Computed values

formula	space group	case	functional	remark	result	observed
Cr2Ni6Pd	C2/m	-	DFT-r2SCAN	-	bulk modulus B0 189 GPa	-
LaAu2GaSi	P4/nmm	-	DFT-r2SCAN	-	N(EF) 0.35 per eV per atom	-
Bi2PdO4	P4/ncc	600 K	DFT-r2SCAN	-	κ_lat (a axis) 2.4 W/m-K; κL along b 2.4 W/m-K; lattice thermal conductivity along the c axis 2.8 W/m-K	-
monoclinic Cu2SiS3(010) with a face-centered cubic Au(110) overlayer	-	-	r²SCAN+rVV10	-	smallest cross-interface atomic separation 2.34 Å; interfacial dipole energy -0.170 eV	-
SrB4O6F2	P-1	CB electrons	HSE06 with spin–orbit coupling	-	thermopower S with 1e+18 carriers/cm³ at 900 K -582 μV/K; thermopower S with 1e+19 carriers/cm³ at 900 K -384 μV/K; thermopower S with 1e+20 carriers/cm³ at 900 K -196 μV/K	-
FeCoNi6	P4/mmm	-	DFT-r2SCAN	-	stiffness coefficient c11 371 GPa; stiffness coefficient c12 94.1 GPa; stiffness coefficient c13 172 GPa; stiffness coefficient c33 300 GPa; stiffness coefficient c44 136 GPa; stiffness coefficient c66 67.1 GPa	-
Sc5Zr5Bi6	Amm2	-	DFT-r2SCAN	-	stiffness coefficient c11 175 GPa; stiffness coefficient c12 40.3 GPa; stiffness coefficient c13 35.5 GPa; stiffness coefficient c22 143 GPa; stiffness coefficient c23 77.4 GPa; stiffness coefficient c33 139 GPa	-
Zr3Ni2	Immm	-	DFT-r2SCAN	-	absorption cross section per unit volume of a small sphere in water from 400 to 700 nm 15 μm²/μm³; absorption cross section per unit volume of a small sphere in water from 700 to 1350 nm 4.1 μm²/μm³	-
ordered Mg0.5Hg0.5S	P-4m2	-	r²SCAN with spin–orbit coupling	-	intrinsic Seebeck coefficient along the a axis at 900 K -574 μV/K; intrinsic Scc(900 K) -644 μV/K	-
ThRu	Cmcm	99Ru Mössbauer spectrum	DFT-r2SCAN	-	Ru isomer shift relative to Ru metal -0.05 mm/s; nuclear quadrupole coupling constant of ruthenium -0.65 mm/s; principal EFG component Vzz at the Ru site -8.38 ×10²¹ V/m²; Ru-site field-gradient asymmetry parameter 0.40	-
K3Cu2MnCl9	P-3m1	-	DFT-r2SCAN	-	average spin moment per Mn atom including induced moments 2.99 Bohr magnetons	-
tetragonal BaCu2O2(101) with a hexagonal NbB2(10-11) overlayer	-	-	r²SCAN+rVV10	-	smallest cross-interface atomic separation 1.85 Å; interfacial dipole energy 3.08 eV	-
MnAu2	I4/mmm	-	OFR2	-	heat of formation -0.16 eV/atom	-
Mg2HfO4	C2/m	-	r²SCAN shifted to the HSE06 gap	-	direct absorption edge (α = 1 μm⁻¹) 5.93 eV; calculated optical absorption onset relative to Eg 0.44 eV; direct absorption edge (α = 10 μm⁻¹) 6.71 eV; linear absorption coefficient (direct transitions, 589 nm) 0.00 per μm; ideal solar cell efficiency for a 0.5 μm thick absorber with direct absorption only 0.0 %	-
Sc2Hf2N3	C2/m	-	DFT-r2SCAN	-	spectral reflectance R(λ) at 450 nm 47 %; spectral reflectance R(λ) at 550 nm 48 %; spectral reflectance R(λ) at 633 nm 49 %; spectral reflectance R(λ) at 650 nm 49 %	-
cubic Sc2O3	Ia-3	interstitial Fe	DD-RSH-CAM	further charges may be stable	zero-phonon line (ZPL) for electron capture at q = +3 4.70 eV; average phonon energy ⟨ħω⟩ for electron trapping at a defect of charge +3 76 meV	-
CaPdAl3	P2_1/m	-	DFT-r2SCAN	-	Fermi-level DOS projected onto Ca 3d orbitals (per eV per Ca atom) 0.46; Fermi-level DOS projected onto Pd 4d orbitals (per eV per Pd atom) 0.20; Fermi-level DOS projected onto Al 3p orbitals (per eV per Al atom) 0.39	-
AsSBr	P2_1/c	-	r²SCAN+rVV10	-	root-mean-square displacement of bromine atoms along a at 298 K 0.173 Å; root mean square displacement (RMSD) of Br along the crystallographic b axis at 298 K 0.166 Å; rms displacement of Br along c at 298 K 0.153 Å	-
ScInS3	Cmc21	-	r²SCANh	-	calculated lowest direct bandgap 2.85 eV; bandgap calculated with spin–orbit coupling (SOC) 2.77 eV; theoretical density 3.54 g/cc; energy above the convex hull of competing phases 41 meV atom⁻¹	-
cubic SrTiO3(100) with a matlockite-type BaHBr(001) overlayer	-	-	r²SCAN+rVV10	-	work of separation 0.31 J m⁻²; smallest cross-interface atomic separation 3.00 Å; interfacial dipole energy 0.04 eV	-
Sc4Pt2Al	R-3m	-	DFT-r2SCAN	-	shortest Sc–Pt bond length 2.76 Å; shortest Sc–Al bond length 2.89 Å	-
Al2STe2	Imm2	-	DFT-HSE06	-	wavenumber of the lowest-lying optical phonon at the Brillouin zone centre (negative if imaginary) 77.01 1/cm	-
Ca2Mn3O8	C2/m	-	DFT-HSE06	-	largest local moment 2.61 Bohr magnetons; magnetization 0.00 T; energy change from FM to the most stable non-FM ordering -8 meV per magnetic atom	ordered moment 2 μB (for Mn, 4 K, neutron powder diffraction)
Ba3MoO6	C2/m	under biaxial strain of +1% in the (010) plane	DFT-r2SCAN	-	lattice parameter a 10.61 Å; lattice parameter b 6.032 Å; c lattice constant 6.378 Å; theoretical density 5.885 g/cc; mean distance to the closest neighbouring atom 2.145 Å; minimum distance from Ba to its nearest neighbors 2.586 Å	-
ZnSb4(NH3)6S7	P-1	(0 0 1) facet, atoms: as cut	band alignment in G0W0 (on r²SCAN's bands)	-	surface ionization energy (G0W0) 6.57 eV; E_vac − E_CBM (G_0W_0) 3.64 eV	-
Sr7Mn4InSb4O24	P1	-	DFT-HSE06	-	V/N 12.5 A^3/atom	-
amorphous Si23Ge14Se63	-	-	r²SCAN+rVV10	a learned potential made the glass	site-averaged Ge Born charge 1.98 e; site-averaged Se Born charge -1.26 e; site-averaged Si Born charge 2.25 e	-
Cd3ZnS3Te	P3m1	-	DFT-PBEsol	-	heat of formation -0.55 eV/atom	-
NiZnBi	P2_1/m	-	DFT-r2SCAN	-	spectral reflectance R(λ) at 450 nm 51 %; spectral reflectance R(λ) at 550 nm 59 %; spectral reflectance R(λ) at 633 nm 64 %; spectral reflectance R(λ) at 650 nm 65 %	-
Pb2PuCl8	C2/m	-	r²SCAN+rVV10	-	electron occupation of the 3p subshell per chlorine atom 5.4; occupied Cl 3p band center relative to the valence band maximum -1.78 eV	-
CoPdBr4	C2/c	-	r²SCAN+U+rVV10	-	valence-band density-of-states effective mass 7.1 mₑ; effective DOS Nv (T = 300 K) 4.7e+20 per cm³; valence-band separation Ev1 − Ev2 within the VBM spin channel 0.01 eV	-
SrAs	P-62m	Se on As's site, site 4h at 1/3 2/3 0.21	r²SCAN+rVV10 with HSE06 band edges	further charges may be stable	zero-phonon line (ZPL) for electron capture at q = 0 0.43 eV; Franck-Condon shift dFC for capture of an electron by a center of charge 0 0.38 eV; average phonon energy ⟨ħω⟩ for electron trapping at a defect of charge 0 20 meV; lower bound on the Huang–Rhys factor S for electron capture in charge state 0 19.1; classical electron capture barrier for charge state 0 0.00 eV	-